r²SCAN+rVV10 run on monoclinic Rb₂CaSnPo₄ in P2/m finished: shear modulus = 11 GPa, Young's modulus = 29 GPa
DFT (PBE) run on Al4AsSb3 in Cmmm finished: density of states within about 0.2 eV of the Fermi level = 0.459 states/eV per atom
a hybrid's calculation of manganese's light (HSE06 ΔSCF on r²SCAN+U's structure, scaled to measurement) run on Cs2ZnTi2O6 in C2221 finished: energy of Mn²⁺'s emission = 2.20 eV
DFT (PBE) run on monoclinic Li₂BaZnSbAs in C2/m finished: density = 4.72 g/cm³, energy above competing phases = 11 meV/atom, cohesive energy = 2.71 eV/atom
PET-OMat-S (machine-learned potential) run on tetragonal Al₂TaRu₃ in P4/mmm finished: bulk modulus = 211 GPa
HSE06 hybrid DFT run on monoclinic GeClF in P2₁/c finished: calculated least direct gap = 4.82 eV
HSE06 hybrid DFT run on KLaTi2O6 in I-42m finished: formation energy = -3.14 eV per atom
DFT (PBE) run on ScRuB4 in Cmmm finished: formation energy = -0.62 eV per atom
r2SCAN meta-GGA run on cubic Li₂AuZn in F4̄3m finished: calculated band gap = 0.00 eV
r²SCAN+U run on monoclinic Sm₂Mn₃O₈ in C2/m (remark: 4f moments left out; the magnetic order is undecided) finished: largest atomic moment = 4.19 μB, magnetisation = 0.78 T, lead of parallel spins over the best other order = 0.0 meV per magnetic atom
r²SCAN+rVV10 run on Cu2MnSiSe4 in Pmn21 finished: largest atomic moment = 4.25 μB, magnetisation = 0.00 T, lead of parallel spins over the best other order = -6 meV per magnetic atom
DFT (PBEsol) run on hexagonal ScHfZr₂ in P6̄m2 finished: resistivity at 300 K of a square wire 8 nm wide = 77.1 μΩ cm
r2SCAN meta-GGA run on hexagonal Co₃Ni₂Rh in P6̄2m finished: density = 9.76 g/cm³, cohesive energy = 4.84 eV/atom, states at Fermi level = 0.45 per eV per atom
r2SCAN meta-GGA run on hexagonal Ba₃Al₅ in P6₃/mmc finished: volume = 29.3 Å³ per atom
r2SCAN meta-GGA run on monoclinic Fe₂NiIrPt in Cm finished: energy above competing phases = 106 meV/atom, states at Fermi level = 0.60 per eV per atom
DFT (PBEsol) run on hexagonal MoP in P6̄m2, +4.5% (101̄0) biaxial strain, out-of-plane dimension fixed finished: lowest optical phonon at the zone centre (negative if imaginary) = 332.4 cm⁻¹, electron-phonon coupling constant λ = 0.326, electrons' mean free path at 300 K = 7.839 nm